Calculated properties

crystal, space group, system, theory, remark, result, expt.
calcium(100)/CaZn₂As₂(10-11), -, -, r2SCAN+rVV10, -, shortest distance across the interface 2.88 Å; interfacial dipole -0.640 eV, -
C₅H₄Br₂OS₂, C2/c, pressurized to 3 GPa, r2SCAN+D3(BJ), doubtful, effective mass of electrons 0.94 m_e, -
CsMgAsO₄, R-3, -, r2SCAN, -, ⟨q_Bader⟩(Cs) 0.87 e; ⟨q_Bader⟩(Mg) 1.77 e; ⟨q_Bader⟩(As) 2.80 e; ⟨q_Bader⟩(O) -1.36 e, -
NaLi2PO4, Pnma, at 300 K, r2SCAN, -, size of cubic forces relative to harmonic forces in per cent for classical thermal motion 15; four-phonon scattering as a percentage of all scattering of heat-carrying phonons 17; tunnelling contribution as a percentage of thermal conductivity 13, -
Na₆MgS₄, P6₃mc, "Na vacancy defect (v_Na), direct coordinates 0.47 0.53 0.33, Wyckoff symbol 6c", r2SCAN with HSE06 band edges, further charges may be stable, acceptor level (−1/0) above Ev 1.09 eV; acceptor level (−1/0) below Ec 2.47 eV, -
Sc₄NiRh₂Zn, R-3m, -, r2SCAN, -, reflectance trough wavelength 480 nm; reflectivity at the bottom of the spectral dip 29 %, -
CsK3In2Cl6, C2/m, -, r2SCAN+rVV10, -, effective hole mass along a direction tilted 18° from the c axis 9.4 m_e; hole mass along the b-axis 10 m_e; mh* (18° from a*) 15 m_e, -
MnV(PO4)2F2, P-1, -, r2SCAN+U, -, elastic tensor component C11 155 GPa; elastic tensor component C12 13.4 GPa; elastic tensor component C13 24.7 GPa; elastic tensor component C22 168 GPa; elastic tensor component C23 36.0 GPa; elastic tensor component C33 102 GPa, -
ilmenite sodium antimonate, -, -, r2SCAN shifted to the HSE06 gap, -, real part of the refractive index at 589 nm with the electric field perpendicular to c 1.80; refractive index for 589 nm light polarised parallel to the c-axis 1.74, "refractive index = 1.84 (brizziite, at 589 nm, in the basal plane), refractive index = 1.631 (brizziite, at 589 nm, along c)"
Pd₇In₃, C2/m, "(1 1 0) face, film 7.8 angstroms in thickness", MACE-MPA-0 (machine-learned potential), -, E_surf 1.32 J/m2, -
Ce₂Sb, I4/mmm, "(1 0 3) face, terminated by Ce over Sb and, on the other side, terminated by Sb over Ce", r2SCAN+rVV10, -, γ_avg 1.14 J/m2; average isotropic surface stress (positive = tensile) 0.8 N/m, -
Na₂MnP₂O₇ (sodium manganese pyrophosphate), P-1, -, r2SCAN+U, -, E above hull 3 meV atom⁻¹; density 3.15 g/cm3, -
CoAl₂O₄ (cobalt aluminate), Fd-3m, -, HSE06, -, computed energy band gap 5.10 eV, "CoAl2O4 (Fd-3m): band gap = 3.9 eV (powder, nanostructure, diffuse reflectance)"
BaNpF₆, Fm-3m, -, r2SCAN shifted to the HSE06 gap, -, photon energy hν at the 10 per micron onset of direct absorption 8.09 eV; direct absorption coefficient at 589 nm 0.00 per μm; ideal solar conversion efficiency of a 0.5 micron thick PV cell without phonon-assisted absorption 0.0 %, -
NiSe2Cl, C2/m, -, HSE06, -, computed monolayer energy gap 0.56 eV, -
PaICl, C2/m, -, r2SCAN+rVV10, -, monolayer electron affinity χ 4.10 eV; monolayer thickness between outermost atomic centers 4.60 Å; bulk interlayer spacing 7.59 Å; shortest interlayer contact distance d_min 3.84 Å, -